When GeMgO3 (C2/c) is measured, the volume is 10.88 Å³/atom (293 K, diffraction). CaIrO3-type GeMgO<sub>3</sub> was studied in r2SCAN, where its volume equals 9.1 Å³/atom.

FK<sub>3</sub>Te [Pm-3m] was studied in PBEsol, where its volume equals 28.4 Å³/atom.

Br<sub>2</sub>ClRb [R3m] was studied in r2SCAN+rVV10, where its volume equals 31.4 Å³/atom.

Co3Ni6Pd2H5 [P-3m1] was studied in r2SCAN, where its volume equals 8.5 Å³/atom.